First-principles data

Hf₃O₈Si [I-42m], at the lattice parameters of Hf₃GeO₈ | HSE06+BSE | lowest direct exciton binding energy 0.802 eV | optical gap (lowest bright exciton) 5.967 eV | n_BSE(589 nm) 2.121
AuCa₂ClO₂ [R-3m], -2% (0001) biaxial strain | HSE06+BSE | lowest direct exciton binding energy 0.704 eV | optical gap (lowest bright exciton) 3.344 eV | n_BSE(589 nm) 2.303
ordered Zr₀.₅Ti₀.₅Br₄ [P2], at the lattice parameters of HfZrBr₈ | HSE06+BSE | lowest direct exciton binding energy 1.822 eV | optical gap (lowest bright exciton) 2.093 eV
ordered Zr₀.₇₅Ti₀.₂₅O₂ [P-43m], P = 2.5 GPa | G0W0+BSE | lowest direct exciton binding energy 0.575 eV | optical gap (lowest bright exciton) 4.870 eV | n_BSE(589 nm) 2.332
Hf₂O₈SiZr [I-42m] | HSE06+BSE | lowest direct exciton binding energy 0.802 eV | n_BSE(589 nm) 2.143
calcite-type CO₃Zn, -3% (11-20) biaxial strain | HSE06+BSE | lowest direct exciton binding energy 1.548 eV | optical gap (lowest bright exciton) 6.021 eV | n_BSE(589 nm) 1.849 [expt.: unstrained CO3Zn (R-3c): refractive index = 1.7]
O₄ScTa [C2/c] | HSE06+BSE | lowest direct exciton binding energy 0.510 eV | n_BSE(589 nm) 2.319
wolframite-type MgWO4 [P2/c] | HSE06+BSE | lowest direct exciton binding energy 1.078 eV | optical gap (lowest bright exciton) 4.113 eV | n_BSE(589 nm) 2.191 [expt.: refractive index = 1.988 (at 633 nm, least principal value, prism coupler)]
BiLiSr(100) surface [Pnma], 4.0 Å thick film | HSE06+BSE | lowest direct exciton binding energy 0.682 eV | optical gap (lowest bright exciton) 0.609 eV
O₄ScY [Cm] | HSE06+BSE | lowest direct exciton binding energy 1.071 eV | optical gap (lowest bright exciton) 4.421 eV | n_BSE(589 nm) 2.119
AgBGeO4 [I-4] | HSE06+BSE | lowest direct exciton binding energy 0.773 eV | n_BSE(589 nm) 1.828
LiMnO₄ [Cmcm] | HSE06+BSE | lowest direct exciton binding energy 2.445 eV
Nb₂O₈ScY [P2] | HSE06+BSE | lowest direct exciton binding energy 0.805 eV | optical gap (lowest bright exciton) 4.569 eV | n_BSE(589 nm) 2.285
UBi2O6 [P-3m1] | HSE06+BSE (remark: doubtful) | lowest direct exciton binding energy 0.304 eV | n_BSE(589 nm) 2.760
Na2HfF6 [Immm] | HSE06+BSE | lowest direct exciton binding energy 2.863 eV | optical gap (lowest bright exciton) 6.329 eV | n_BSE(589 nm) 1.534
B₂GaLaO₆ [R-3] | HSE06+BSE (remark: doubtful) | lowest direct exciton binding energy 1.303 eV | optical gap (lowest bright exciton) 6.175 eV | n_BSE(589 nm) 1.868
Ruddlesden-Popper Ba2ZrO4 [I4/mmm] | G0W0+BSE | lowest direct exciton binding energy 0.515 eV | n_BSE(589 nm) 2.098
KSeO4 [P-1], +0.75% uniaxial strain along [100] | HSE06+BSE | lowest direct exciton binding energy 3.523 eV | optical gap (lowest bright exciton) 4.276 eV
NbO₈VY₂ [I-4] | HSE06+BSE | lowest direct exciton binding energy 1.061 eV | optical gap (lowest bright exciton) 3.782 eV | n_BSE(589 nm) 2.231
Cl₂OS [P2₁/c], P = 4 GPa | HSE06+BSE | lowest direct exciton binding energy 1.514 eV | optical gap (lowest bright exciton) 3.417 eV | n_BSE(589 nm) 2.106
scheelite LuNbO₄ | HSE06+BSE (remark: doubtful) | lowest direct exciton binding energy 0.808 eV | optical gap (lowest bright exciton) 5.071 eV | n_BSE(589 nm) 2.224
O₄SrW [P2/c] | HSE06+BSE | lowest direct exciton binding energy 1.408 eV | optical gap (lowest bright exciton) 3.677 eV | n_BSE(589 nm) 2.099 [expt.: O4SrW (I41/a): refractive index = 1.8719 (at 589 nm, along c)]
Ge₂Lu₂O₇ [Fd-3m], at the lattice parameters of Lu₂Si₂O₇ | HSE06+BSE (remark: doubtful) | lowest direct exciton binding energy 0.563 eV | n_BSE(589 nm) 2.025
CS2 [Cmce], at 0.5 GPa | HSE06+BSE | lowest direct exciton binding energy 2.485 eV | optical gap (lowest bright exciton) 3.313 eV
La2Br4ICl [Amm2], at 2 GPa | HSE06+BSE (remark: doubtful) | lowest direct exciton binding energy 0.637 eV | n_BSE(589 nm) 2.251
C₂F₂O₄Xe [C2/m], -3% (100) biaxial strain | HSE06+BSE | lowest direct exciton binding energy 3.896 eV
C₄H₅F₃O₃ [P-1], P = 6 GPa | HSE06+BSE | lowest direct exciton binding energy 3.581 eV | optical gap (lowest bright exciton) 5.529 eV | n_BSE(589 nm) 1.627
calcite (CCaO₃) | HSE06+BSE | lowest direct exciton binding energy 3.108 eV | optical gap (lowest bright exciton) 5.825 eV | n_BSE(589 nm) 1.718 [expt.: refractive index = 1.59 (293 K)]
ordered BeBr₁.₅I₀.₅ [Cm] | HSE06+BSE | lowest direct exciton binding energy 1.461 eV | optical gap (lowest bright exciton) 5.396 eV | n_BSE(589 nm) 1.917
BrFGe [C2/m] | HSE06+BSE | lowest direct exciton binding energy 0.522 eV | n_BSE(589 nm) 2.301
anatase-type O₂Zr [I4₁/amd] | HSE06+BSE | lowest direct exciton binding energy 0.511 eV | optical gap (lowest bright exciton) 5.273 eV | n_BSE(589 nm) 2.151 [expt.: O2Zr (phase not stated): refractive index = 2.05]
C₉H₁₁NO₃ [P1], P = 2 GPa | G0W0+BSE | lowest direct exciton binding energy 1.286 eV | optical gap (lowest bright exciton) 4.513 eV | n_BSE(589 nm) 1.783